Simulation summary

tetragonal Pd5PbSb (P4/mmm, #123) by r²SCAN → mean Bader atomic volume of palladium 17.7 Å³, mean Bader atomic volume of lead 18.3 Å³, mean Bader atomic volume of antimony 18.3 Å³
tetragonal Th4N4I3Br (I4mm, #107) by HSE06+BSE (remark: doubtful) → binding energy of the first direct exciton 0.426 eV, refractive index n at 589 nm with electron-hole interaction 2.399
C12H6N2O2S2 (P21/c) by r²SCAN+rVV10 → mean Bader atomic volume of carbon 9.2 Å³, mean Bader atomic volume of hydrogen 5.3 Å³, mean Bader atomic volume of oxygen 18.0 Å³, mean Bader atomic volume of nitrogen 15.1 Å³, mean Bader atomic volume of sulfur 24.1 Å³
rhombohedral Sc4Ni2IrCu (R-3m, #166), (0001)-oriented surface, outermost layer a half layer of Cu, subsurface Sc by r²SCAN → E_surf 1.49 J m⁻²
orthorhombic lead sulfide (Pnma, #62) by r²SCAN + SOC (remark: The undoped crystal's own electrons and holes change the coefficient by 10 μV/K or more up to 10¹⁸ per cm³ at 900 K, and the second set's often at heavier doping and lower temperature too. Those values hang on the gap, and on giving electrons and holes the same relaxation time. r2SCAN usually makes a gap too narrow. HSE06 gives these bands a gap of 1.31 eV) → 600 K thermoelectric power (TEP) without doping -66 μV/K, 900 K thermoelectric power (TEP) without doping -118 μV/K
rhombohedral Bi2CoAlO6 (R3, #146) by r²SCAN+U → electron effective mass in the ab plane 1.1 m_e, c-axis electron effective mass 1.1 m_e
dehydrated dioptase (copper metasilicate) by r²SCAN → electron effective mass in the ab plane 24 m_e, c-axis electron effective mass 22 m_e
2H-molybdenum diselenide (P6_3/mmc, #194) by HSEsol, Reuss's bound, as under hydrostatic pressure → bulk modulus K 20 GPa [experimental value: bulk modulus 45.7 GPa (2H, high-pressure X-ray diffraction)]
FeRuRhGe (F-43m) by r²SCAN → mean Bader atomic volume of iron 9.8 Å³, mean Bader atomic volume of ruthenium 15.7 Å³, mean Bader atomic volume of rhodium 15.6 Å³, mean Bader atomic volume of germanium 12.5 Å³
tetragonal Sc2Pd9Te (P4/mmm, #123), substitutional platinum on the palladium site (site 4 of 4), 2.78% Pt substitution by SOGGA11 → average DOS within approximately ±0.4 eV of the Fermi level 0.672 states/eV per atom
EuTiCr3As5 (P4/nmm) by r²SCAN → enthalpy of formation -0.41 eV per atom
monoclinic C10H10Cl4N2Pt (C2/m, #12) by r²SCAN+rVV10+SOC → cell volume per atom 11.3 A^3/atom [experimental value: volume 11.74 Å³/atom (173 K, diffraction)]
rhombohedral CsCa(NO2)3 (R3, #146), hole carriers by r²SCAN + SOC (remark: The holes are so heavy that they may hop rather than move in bands, which the calculation assumes) → (PF/τ)_max (300 K) 13 ×10¹⁰ W/(m K² s), (PF/τ)_max (600 K) 14 ×10¹⁰ W/(m K² s), (PF/τ)_max (900 K) 14 ×10¹⁰ W/(m K² s)
Cs3Sr2Ta3O10 (P21/m) by r²SCAN+rVV10 → enthalpy of formation -2.92 eV per atom
ThNi2 (P6/mmm) by r²SCAN → DOS at the Fermi level (SOC included) 1.10 per eV per atom
monoclinic In2GaSnSe6 (C2/c, #15) by r²SCAN+rVV10 → tin 5s occupation number per atom 1.7, occupied Sn 5s band center relative to the Fermi level -6.38 eV, tin 5p occupation number per atom 1.8, selenium 4p occupation number per atom 4.5, occupied Se 4p band center relative to the Fermi level -3.01 eV
monoclinic LiSr2Be(B2O5)(BO3) (P2_1/c, #14) by r²SCAN → Li root mean square displacement (1D RMSD) at 0 K 0.086 Å, Sr root mean square displacement (1D RMSD) at 0 K 0.042 Å, Be root mean square displacement (1D RMSD) at 0 K 0.060 Å, B root mean square displacement (1D RMSD) at 0 K 0.054 Å, O root mean square displacement (1D RMSD) at 0 K 0.060 Å
trigonal TiNbGaC (P-3m1, #164) by r²SCAN+rVV10 → enthalpy of formation -0.77 eV per atom
NiZn on BAs(001) by r²SCAN → areal energy density of the interface 1.00 J m⁻²
Tl2MgCoF6 (Fm-3m) by r²SCAN+U → magnetic moment per atom 0.00 Bohr magnetons per atom
monoclinic silver antimonate (C2/m, #12) by r²SCAN → rigidity modulus 24.3 GPa, tensile modulus 67.3 GPa, Poisson's ratio (μ) 0.39, mass density 6.52 g cm⁻³, hydrostatic bulk modulus 89.3 GPa, universal elastic anisotropy index 8.3
hexagonal MgSiB4 (P6/mmm, #191), lattice fixed to that of MgAlB4 by HSE → average DOS within approximately ±0.2 eV of the Fermi level 0.118 states/eV per atom
rhombohedral InSbTe3 (R3m, #160) by r²SCAN+rVV10 → cell volume per atom 32.1 A^3/atom
tetragonal Fe3CoAl4 (P4/mmm, #123), neutral vacancy on the iron sublattice by r²SCAN → net moment change per monovacancy (ΔM_vac) -2.31 Bohr magnetons
La2PdZn3 (Pmm2) by r²SCAN → reflectance at 450 nm 51 %, reflectance at 550 nm 60 %, reflectance at 633 nm 66 %, reflectance at 650 nm 68 %
trigonal Hg3Zn3Se5Te (P3m1, #156) by SevenNet-0 (machine-learned potential) → bulk modulus K 45 GPa
rhombohedral Bi8S3 (R-3m, #166) by r²SCAN+rVV10 → total solar absorptance of an opaque surface 47 %, T_lum (film thickness 10 nm) 15 %, width of the photon-energy range with hyperbolic dispersion 0.00 eV, average imaginary part of the interband relative permittivity (800–2500 nm) 24
triclinic C9H11BrN2O3 (P-1, #2) by r²SCAN+rVV10 → C44 2.4 GPa, C55 6.4 GPa, C66 8.5 GPa, C14 2.1 GPa, C15 0.1 GPa, C16 -0.1 GPa
Zn0.25Mg0.75S/Ge heterostructure, coherently strained to (110)-oriented Ge by HSE06 + SOC (remark: this method failed a lab check: barrier for electrons) → conduction band offset Ec(Ge) − Ec(Zn0.25Mg0.75S) -0.292 eV
α-ThSi2-type LaSi2 (I41/amd) by PBEsol+U → average DOS within approximately ±0.2 eV of the Fermi level 0.510 states/eV per atom
tetragonal Sr2CaIrO6 (I4/m, #87) by r²SCAN → absolute value of the nuclear quadrupole coupling constant of calcium 0.078 MHz, highest nuclear quadrupole resonance frequency of calcium 0.017 MHz
CaF2-type NiSi2(110)/orthorhombic BaB2Se6(001) by r²SCAN+rVV10 → shortest distance across the interface 2.33 Å, dipole-induced potential shift at the interface 0.24 eV